First-principles data

r²SCAN+rVV10 and r²SCAN predicts that orthorhombic NaScCl<sub>4</sub> (No. 60) has a Fröhlich coupling constant α for holes of 8.28 and an averaged LO-phonon energy E<sub>LO</sub> of 33 meV.
r²SCAN with HSE06 band edges gives the V<sub>Si</sub> defect in monoclinic ordered TiPtSn<sub>0.5</sub>Si<sub>0.5</sub> (No. 6) (site 1a at 0.25 0 0.24) (remark: further charges may be stable) an ε(0/+) − E<sub>v</sub> of 0.37 eV, an E<sub>c</sub> − ε(0/+) of 1.06 eV, an ε(−/0) − E<sub>v</sub> of 0.66 eV, an E<sub>c</sub> − ε(−/0) of 0.77 eV, an ε(2−/−) − E<sub>v</sub> of 0.85 eV and an E<sub>c</sub> − ε(2−/−) of 0.59 eV.
DFT (r2SCAN) predicts that hexagonal Ti<sub>6</sub>Sn<sub>2</sub>P (No. 189) has an elastic constant C<sub>11</sub> of 206 GPa, an elastic constant C<sub>12</sub> of 77.8 GPa, an elastic constant C<sub>13</sub> of 109 GPa, an elastic constant C<sub>33</sub> of 149 GPa and an elastic constant C<sub>44</sub> of 79.6 GPa.
DFT (r2SCAN) predicts that orthorhombic LaRhZn<sub>2</sub> (No. 63) has an ω<sub>p</sub> of 4.02 eV, a root mean square (RMS) electron velocity on the Fermi surface of 5.08 ×10⁵ m/s, a figure of merit ρ<sub>0λ</sub> of 16.6 ×10⁻¹⁶ Ω m², an ω<sub>p</sub>,min of 2.79 eV, a plasma frequency along the direction where it is highest of 4.80 eV and a ρ<sub>0λ</sub> along the best axis of 11.5 ×10⁻¹⁶ Ω m².
DFT (r2SCAN) predicts that rock-salt InN has a volume of 12.7 A^3/atom. As measured, InN (P63mc) has a volume of 15.39 Å³/atom (diffraction).
r²SCAN+U, of the electrons alone, at long wavelengths gives ringwoodite (Mg<sub>2</sub>SiO<sub>4</sub>) an optical birefringence of 0.000 and an index of refraction (n) of 1.703. Experimentally, Mg2SiO4 (forsterite) has a refractive index of 1.67 (at 589 nm, single value for birefringent crystal). Experimentally, Mg2SiO4 (forsterite, Pnma) has a size of the birefringence of 0.035 (at 589 nm).
DFT (r2SCAN) gives Hf4Ru12C3 (P4/mmm) an electronic density of states at the Fermi level N(E<sub>F</sub>) of 0.52 per eV per atom.
DFT (r2SCAN) gives orthorhombic VMn<sub>2</sub>NiP<sub>2</sub> (No. 26) a P 3p electron count per atom (filled states) of 3.9 and a centroid of the occupied P 3p PDOS (E<sub>F</sub> = 0) of -5.33 eV.
hybrid DFT (HSE06) predicts that trigonal TiSi<sub>2</sub>S<sub>6</sub> (No. 162) (remark: without LO-TO splitting) has a highest-frequency Γ mode without LO–TO splitting of 420 cm⁻¹.
r²SCAN+rVV10 gives rhombohedral Ge<sub>2</sub>SiC (No. 166) (at 1 GPa) a unit-cell parameter a of 3.714 angstrom, a lattice parameter c of 35.44 angstrom, a mass density of 4.361 g/cc, an average nearest-neighbour interatomic distance of 2.132 angstrom, a minimum first-shell coordination distance d<sub>min</sub> of Ge of 1.935 angstrom and a distance from germanium to the furthest atom in its first coordination sphere of 2.364 angstrom.
hybrid DFT (HSE06) predicts that ScCo3B2 (P6/mmm) (remark: without LO-TO splitting) has a highest-frequency Γ mode without LO–TO splitting of 658 cm⁻¹.
r²SCAN+U shifted to the HSE06 gap gives trigonal Cu<sub>2</sub>InCrO<sub>4</sub> (No. 164) a calculated offset of the absorption onset above the band gap of 1.55 eV, an absorption threshold for vertical transitions at α = 10 μm⁻¹ of 3.76 eV, an absorption coefficient at 589 nm from direct transitions of 0.00 per μm and a limiting efficiency of a 0.5-micrometre-thick solar cell based on the direct absorption spectrum of 0.5 %.
r²SCAN+rVV10 predicts that triclinic C<sub>22</sub>H<sub>24</sub>N<sub>4</sub>O<sub>4</sub>Zn (No. 2) has a CBM effective mass of 5.30 m_0.
DFT (r2SCAN) gives ZnPt₃B (C2/m, No. 12) a calculated band gap of 0.00 eV.
DFT (r2SCAN) gives Mg4Ni2In3 (C2/m) a bulk resistivity times mean free path along the axis where the product is largest of 24.1 ×10⁻¹⁶ Ω m².
r²SCAN+rVV10 gives Nb2SiTe4 (P21/c) (temperature: 300) a κ<sub>lat</sub> along the highest-conductivity axis (T = 300 K, r2SCAN+rVV10) of 18.5 W m⁻¹ K⁻¹, an average lattice thermal conductivity κ<sub>L</sub> at 300 K without isotope scattering (Boltzmann transport equation, r2SCAN) of 12.80 W m⁻¹ K⁻¹, a four-phonon (4ph) share of scattering among the phonons responsible for heat transport at 300 K from the Peierls–Boltzmann equation in r2SCAN of 3.0 %, a phonon MFP at 50% of cumulative κ<sub>L</sub> at 300 K from the Boltzmann transport equation with r2SCAN of 116.5 nm, a r2SCAN phonon thermal conductivity in the a direction at 300 K from Boltzmann transport theory of 18.51 W m⁻¹ K⁻¹ and a r2SCAN lattice thermal conductivity κ<sub>L</sub> in the b direction at 300 K from the phonon Boltzmann equation of 17.38 W m⁻¹ K⁻¹.
RPBE predicts that monoclinic Sm<sub>2</sub>GaGe(10-1) (No. 11) (remark: on (10−1), next to Sm) has a RPBE energy of CO<sub>2</sub> fragments coadsorbed on neighboring sites of -1.67 eV.
DFT (PBEsol) gives orthorhombic OsTeSe (No. 31) a volume of 20.5 A^3/atom.
DFT (r2SCAN) predicts that tetragonal BaGe<sub>2</sub>Sb<sub>2</sub> (No. 105) has a mass density of 5.51 g/cc, a ΔE vs. competing phases of 87 meV atom⁻¹, a cohesive energy (E<sub>coh</sub>) of 3.43 eV per atom and a DOS at the Fermi level of 0.09 per eV per atom.
r²SCAN + spin-orbit coupling predicts that mobile holes (h⁺) in tetragonal Ba<sub>3</sub>Zr<sub>2</sub>S<sub>7</sub> (No. 139) (remark: The undoped crystal's own electrons and holes change the coefficient by 10 μV/K or more up to 10¹⁸ per cm³ at 600 K and up to 10¹⁹ at 900 K, and the second set's often at heavier doping and lower temperature too. Those values, of which some even have their sign reversed, hang on the gap, and on giving electrons and holes the same relaxation time. r2SCAN usually makes a gap too narrow. HSE06 gives these bands a gap of 1.24 eV) has a largest ratio of power factor to scattering time at 300 K of 9.9 ×10¹⁰ W/(m K² s), a largest ratio of power factor to scattering time at 600 K of 27 ×10¹⁰ W/(m K² s) and a largest ratio of power factor to scattering time at 900 K of 42 ×10¹⁰ W/(m K² s).
DFT (r2SCAN) gives Ce3FeAlS7 (P63) an electron effective mass along the c axis of 3.1 m_0.
r²SCAN with HSE06 band edges predicts that C on N's site in Ca3Al2N4 (C2/c) (site 8f at 0.12 0.32 0.02, in the growth that favours it most) has an E<sub>form</sub> at the VBM (q = 0) of 1.83 eV and an E<sub>form</sub> at the VBM (q = -1) of 3.32 eV.
DFT (r2SCAN) gives tetragonal ordered Ba<sub>0.0625</sub>Sr<sub>0.75</sub>Ca<sub>0.1875</sub> (No. 123) a calculated band gap of 0.00 eV.
DFT (r2SCAN) predicts that orthorhombic Cu<sub>2</sub>CdGeSe<sub>4</sub> (No. 31) has a root-mean-square displacement of germanium atoms along a at 298 K of 0.098 angstrom, a b-axis RMS displacement of Ge at 298 K of 0.098 angstrom, a 298 K rms displacement ⟨u_c²⟩^(1/2) of germanium atoms of 0.094 angstrom, a root-mean-square displacement of selenium atoms along a at 298 K of 0.107 angstrom, a b-axis RMS displacement of Se at 298 K of 0.108 angstrom and a 298 K rms displacement ⟨u_c²⟩^(1/2) of selenium atoms of 0.103 angstrom.
HSE06 + spin-orbit coupling gives n-type carriers in pekovite (SrSi<sub>2</sub>B<sub>2</sub>O<sub>8</sub>) a S at carrier concentration 1e+18 cm⁻³ and T = 600 K of -499 uV/K, a S at carrier concentration 1e+19 cm⁻³ and T = 600 K of -303 uV/K and a S at carrier concentration 1e+20 cm⁻³ and T = 600 K of -128 uV/K.
DFT (r2SCAN) predicts that Al2Mo3O12 (Pbcn) has a conduction-band effective mass along b of 6.5 m_0, an electron effective mass along the c axis of 11 m_0 and an effective electron mass in the a direction of 19 m_0.
r²SCAN+rVV10 gives I4/mcm Zr2Ni(211) on P-3m1 La2O2S(0001) a d<sub>min</sub> (film–substrate) of 2.08 angstrom and an interfacial dipole shift of 1.83 eV.
r²SCAN+rVV10 predicts that Cu2HgSnTeSe3 (Cm) has an average phonon frequency of the Cu atoms of 119 cm⁻¹, an average phonon frequency of the Hg atoms of 59 cm⁻¹, an average phonon frequency of the Sn atoms of 133 cm⁻¹, an average phonon frequency of the Te atoms of 118 cm⁻¹ and an average phonon frequency of the Se atoms of 150 cm⁻¹.
r²SCAN + spin-orbit coupling predicts that orthorhombic ScVCo<sub>2</sub>Sb<sub>2</sub> (No. 31) has a r2SCAN+SOC band gap of 0.75 eV.
r²SCAN+rVV10 gives triclinic C<sub>20</sub>H<sub>22</sub>F<sub>4</sub>I<sub>2</sub>N<sub>4</sub>O<sub>2</sub> (No. 2) a formation enthalpy of -0.29 eV per atom.
DFT (r2SCAN) gives tetragonal Pd<sub>5</sub>CuAl<sub>4</sub> (No. 123) a NN Pd–Al separation of 2.57 angstrom and a NN Pd–Cu separation of 2.63 angstrom.
DFT (r2SCAN) predicts that monoclinic Mg<sub>2</sub>Cu<sub>2</sub>In (No. 12) has a L* (CIELAB colour) of 83, a CIELAB a* (+ red, − green) of -1, a CIE 1976 b* coordinate of -7 and a CIE 1976 a,b chroma of 7.